Simulation summary

## TbAuSn [P63mc], valence-band holes
HSE06 results
300 K Seebeck coefficient when doped to 1e+18 carriers per cubic centimeter: -14 μV K⁻¹
300 K Seebeck coefficient when doped to 1e+19 carriers per cubic centimeter: -14 μV K⁻¹
300 K Seebeck coefficient when doped to 1e+20 carriers per cubic centimeter: -11 μV K⁻¹
300 K Seebeck coefficient when doped to 1e+21 carriers per cubic centimeter: 2 μV K⁻¹

## CsSbCl6 [R-3], biaxially strained by +1.2% in the (0001) plane
r2SCAN+D3(BJ)-ATM results
minimum optical phonon frequency ω_min at the Γ point (imaginary modes negative): 42.22 cm⁻¹
one-third of the trace of the high-frequency dielectric tensor: 2.934
mean long-wavelength refractive index: 1.713
birefringence (ne − no): 0.028

## Sr3Mn2ScO9 [P-3m1]
r2SCAN+U results
ratio of absorption cross-section to particle volume for a small sphere suspended in water at wavelengths of 400 to 700 nm: 5.7 μm²/μm³
ratio of absorption cross-section to particle volume for a small sphere suspended in water at wavelengths of 700 to 1350 nm: 2.2 μm²/μm³

## BaGa2I4 [C2/m]
r2SCAN+rVV10 results
E_hull: 140 meV/atom
crystal binding energy relative to isolated atoms: 2.99 eV per atom
density ρ: 4.38 g/cc
formation energy with SOC: -0.958 eV per atom

## Sc5Al [Cmmm], (010) surface, ending in ScAl over Sc and, on the other side, ending in Sc over Sc and Sc
r²SCAN results
average surface energy of the two slab faces: 1.25 J/m^2
mean tensile surface stress τ (in-plane average): 0.9 N/m

## NiSbSe4 [P2/m]
r2SCAN+rVV10 results
remark: metallic, and in good metals electrons carry most of the heat
Pugh's ratio B/G: 1.84
longitudinal elastic wave velocity (vl): 3.38 km s⁻¹
vt: 1.90 km s⁻¹
average sound velocity: 2.11 km s⁻¹
ΘD: 221 K
minimum lattice thermal conductivity: 0.50 W/mK

## CrSnVO6 [P42nm]
r2SCAN+U results
Vzz(V): 1.58 ×10²¹ V/m²
V quadrupolar asymmetry parameter ηQ: 0.72
magnitude of e²qQ/h at the V site: 1.98 MHz
highest NQR transition frequency for V: 0.402 MHz

## A15 Mo3Si [Pm-3n]
r2SCAN, from the elastic constants results
polycrystalline P-wave velocity VP: 7.09 km s⁻¹
polycrystalline transverse sound velocity: 3.94 km s⁻¹
Debye characteristic temperature from elastic data: 534 K
expt.: Debye temperature = 450 K

## BaYAgSe3 [Cmcm], Fe_Y center
r2SCAN+rVV10 with HSE06 band edges results
emission linewidth at 300 K for electron capture by the 0 charge state: 0.31 eV

## Sr2Co(OH)6 [P21/c]
HSE06 results
calculated minimum direct band gap: 4.73 eV

## Ba3Au4Ga4 [Immm]
r²SCAN results
calculated band-gap energy: 0.00 eV

## MgSnTe2 [R-3m]
r2SCAN+SOC results
remark: The undoped crystal's own electrons and holes change the coefficient by 10 μV/K or more up to 10¹⁹ per cm³ at 300 K, up to 10²⁰ at 600 K and up to 10²⁰ at 900 K, and the second set's often at heavier doping and lower temperature too. Those values, of which some even have their sign reversed, hang on the overlap, and on giving electrons and holes the same relaxation time. r2SCAN can close a real gap. HSE06 gives these bands no gap
undoped Seebeck coefficient at 300 K: -63 μV K⁻¹
undoped Seebeck coefficient at 600 K: -93 μV K⁻¹
undoped Seebeck coefficient at 900 K: -104 μV K⁻¹

## NiAuSn6 [C2/m], (100) surface, 9.4 Å film
optPBE-vdW results
remark: doubtful: it includes the strain energy of another functional's geometry
surface energy per unit area: 0.59 J/m^2

## Rh2CrGe [I4/mmm]
r²SCAN results
net magnetization: 0.00 μB per atom

## cubic C(111) on top of Si(111), lattice match 2
r2SCAN+rVV10 results
shortest interatomic distance across the interface: 1.94 Å

## HgSiF6 [R-3], lattice fixed to that of HgGeF6
r²SCAN results
remark: doubtful; without LO-TO splitting
highest optical phonon frequency at Γ: 686 cm⁻¹

## Rb6SrBr8 [R-3]
r2SCAN+rVV10 results
volume: 38.4 Å3/atom

## single-layer MoS2 in contact with HfSiS
r2SCAN+rVV10 results
unrelaxed work of separation W_sep: 0.298 J/m^2
interfacial spacing: 3.301 Å
WF of the contact: 4.785 eV
vacuum level shift on adding the 2D layer: 0.126 eV

## WBr2Cl2 [C2/m]
r2SCAN+U+rVV10 results
number of 5d electrons per tungsten atom in filled states: 4.3
number of 4p electrons per bromine atom in filled states: 5.2
band center ε_4p − E_VBM of occupied Br states: -3.14 eV
number of 3p electrons per chlorine atom in filled states: 5.4
band center ε_3p − E_VBM of occupied Cl states: -2.62 eV

## BaMoO3 [C2221]
r2SCAN+U and PBEsol+U results
centre of the most intense infrared absorption band: 514 cm⁻¹
maximum IR mode intensity: 688 km/mol
total infrared absorption intensity: 5587 km/mol
max. polar LO freq.: 725 cm⁻¹

## beta-Ti3Au
r²SCAN results
net magnetization: 0.00 μB per atom

## Hf2FeNi [P4/mmm]
r²SCAN results
average spin moment per Fe atom including induced moments: 1.04 Bohr magnetons

## Zn2PtO4 [P4322], temperature: 600 K
r²SCAN results
frequency at 50% cumulative lattice thermal conductivity: 46 cm⁻¹
frequency at 90% cumulative lattice thermal conductivity: 90 cm⁻¹

## YZr2In [Cmcm]
r²SCAN results
interstitial electron count per f.u.: 0.15

## Rb2UF6 [Immm]
r2SCAN+U results
volume: 18.9 Å3/atom
expt.: Rb2UF6 (Cmcm): volume = 17.70 Å³/atom (diffraction)

## ordered Cd0.5Zn0.5Te0.75Se0.25 [C2], temperature: 300
HSE06 results
lattice contribution to the thermal conductivity at 300 K, maximum over all directions (Boltzmann transport, HSE06): 5.58 W/mK
isotropic average of κl at 300 K in the absence of isotopic disorder (HSE06 Boltzmann transport calculation): 5.49 W/mK
fractional four-phonon scattering rate Γ4/Γ_tot of heat-carrying phonons at 300 K from the HSE06 Boltzmann transport equation (BTE): 15.1 %
Λ at κ_cum/κL = 0.5 (HSE06 phonon BTE, 300 K): 125.1 nm
lattice thermal conductivity along the a axis at 300 K from the Boltzmann transport equation with HSE06: 5.23 W/mK
lattice contribution to the thermal conductivity along b at 300 K (Boltzmann transport, HSE06 hybrid functional): 5.37 W/mK

## TbAs3Se6 [P21/m]
HSE06 results
remark: 4f levels left out
calculated band-gap energy: 0.91 eV

## Cs2GeF6 [Fm-3m]
r²SCAN results
Cs phonon band center: 61 cm⁻¹
Ge phonon band center: 306 cm⁻¹
F phonon band center: 306 cm⁻¹

## Bi3SbTe6 [R-3m], Cu_i center
a hydrogen-like model (on r2SCAN+rVV10's band mass) results
remark: a hydrogen-like estimate
donor depth below Ec: 0.00 eV
distance of the deepest charge transition level from the closer band edge: 0.00 eV

## MnPtTeO6 [P-31c]
HSE06 results
calculated minimum direct band gap: 3.52 eV
calculated band gap in the presence of spin-orbit coupling: 3.46 eV

## Y4InSnO [Cmcm]
r²SCAN results
number of 4d electrons per yttrium atom in filled states: 1.8
occupied Y 4d band center relative to the Fermi level: -2.30 eV
number of 5s electrons per indium atom in filled states: 1.2
occupied In 5s band center relative to the Fermi level: -5.79 eV
number of 5p electrons per indium atom in filled states: 2.7
occupied In 5p band center relative to the Fermi level: -1.55 eV

## GeIr2Se5 [P2/m]
r2SCAN+rVV10 results
in-plane electron effective mass: 0.70 m0
electron effective mass mn* (density of states): 1.3 m0
conduction-band effective DOS at 300 K: 3.9e+19 cm⁻³
energy difference between the first and second conduction bands: 0.37 eV
effective mass of a hole (m*h): 1.6 m0
in-plane hole effective mass: 1.3 m0